Calculated properties

AgCuGa2Se4 [I-4, No. 82] by HSE06 -> calculated minimum vertical gap between the valence and conduction bands 1.32 eV, D_calc 5.51 g/cm3, formation energy with respect to competing phases 10 meV/atom
CaAgP [P-62m, No. 189] by HSE06 -> calculated minimum vertical gap between the valence and conduction bands 0.15 eV
anatase-type tantalum oxynitride by HSE06+D3 -> calculated minimum vertical gap between the valence and conduction bands 3.06 eV, D_calc 9.13 g/cm3, formation energy with respect to competing phases 135 meV/atom; vs observed: TaON (C2/m): smallest direct gap 2.59 eV (powder, optical)
La4PtO5 [P-3m1, No. 164] by HSE06 -> calculated minimum vertical gap between the valence and conduction bands 2.27 eV
Lu2CBr2 [R-3m] by HSE06 -> calculated minimum vertical gap between the valence and conduction bands 1.82 eV
ReOs3Si3As [R3, No. 146] by HSE06 -> calculated minimum vertical gap between the valence and conduction bands 1.22 eV
Na2BeH4 [Fddd, No. 70] by PBE -> calculated minimum vertical gap between the valence and conduction bands 4.96 eV
ZrSnS4 [P-3m1, No. 164] by HSE06 -> calculated minimum vertical gap between the valence and conduction bands 2.43 eV
orthorhombic Cu2GeSe3 [Imm2] by HSE06 -> calculated minimum vertical gap between the valence and conduction bands 0.09 eV; vs observed: band gap 0.8 eV (thermal gap)
Lu2O2IBr [P2_1/m, No. 11] by HSEsol -> calculated minimum vertical gap between the valence and conduction bands 4.35 eV, calculated energy gap including spin-orbit interaction 4.20 eV, D_calc 7.46 g/cm3, formation energy with respect to competing phases 6 meV/atom
antimony telluroiodide (SbTeI) [P3m1, No. 156] by HSE06 -> calculated minimum vertical gap between the valence and conduction bands 1.23 eV
Na2Ba(CO3)2 [R-3, No. 148] by HSE06 -> calculated minimum vertical gap between the valence and conduction bands 6.19 eV